LuMn4CuBe9As10 (Cm, monoclinic) by r2SCAN => V/N 16.0 Å3/atom
Ag2Ga2TeSe3 (C2, monoclinic) by r2SCAN => V/N 26.3 Å3/atom
AlLa2Y (P4/mmm, tetragonal) by optB88-vdW => V/N 30.3 Å3/atom
hcp elemental magnesium (P6_3/mmc, hexagonal) by AM05 => V/N 22.6 Å3/atom; vs experiment: volume = 23.24 Å³/atom (diffraction)
CsCu3MnSe4 (P21/m) by r2SCAN => V/N 24.5 Å3/atom
covellite copper(II) sulphide by rVV10 => V/N 17.6 Å3/atom; vs experiment: volume = 17.01 Å³/atom (diffraction)
Na2NiZnO4 (P2/m, monoclinic), under uniaxial strain of -1.2% in the [100] direction by r2SCAN+rVV10 => V/N 9.9 Å3/atom
AgZn2WO6 (P2_1/c, monoclinic) by r2SCAN => V/N 11.3 Å3/atom
C5Cl2BrI2N (P2_1/c, monoclinic) by vdW-DF3-opt1 => V/N 21.1 Å3/atom
In4BNP4 (R3m, rhombohedral), under uniaxial strain of -2.4% in the [0001] direction by N12 => V/N 20.0 Å3/atom
Ga4BP5 (I-4m2) by LAK => V/N 19.0 Å3/atom
HfTi (Pm-3m, cubic) by PBEsol => V/N 19.1 Å3/atom
La2S2Te (Immm, orthorhombic) by LDA => V/N 34.0 Å3/atom
Ta2NbFe9 (R-3m) by r2SCAN => V/N 13.1 Å3/atom
IrPt5 (C2/m), at 16 GPa by MS1 => V/N 14.0 Å3/atom
BaCaHg2Ge2 (P-3m1, trigonal), 1:1 superlattice by PBEsol => V/N 26.0 Å3/atom
C18H12N2S2 (P-1, triclinic), at a pressure of 2 GPa by rVV10 => V/N 9.5 Å3/atom
PdO2F (C222_1, orthorhombic) by r2SCAN+SOC => V/N 11.5 Å3/atom
Rb2AgCu2Cl6 (C2/m, monoclinic) by r2SCAN+rVV10 => V/N 26.1 Å3/atom
LiYSe2 (P4/mmm) by TPSS => V/N 22.9 Å3/atom
InAlPSb (P3m1, trigonal) by BLYP => V/N 29.8 Å3/atom
C6H24N4O8 (P-1) by r2SCAN+rVV10 => V/N 7.5 Å3/atom; vs experiment: volume = 8.08 Å³/atom (296 K, diffraction)
MgLaScIn (F-43m) by r2SCAN+rVV10 => V/N 26.3 Å3/atom
TiTaCo2Si2 (Amm2) by MACE-MPA-0 (machine-learned potential) (remark: doubtful: it relaxed to a cell whose proportions differ from the given one's by over 8%) => V/N 13.0 Å3/atom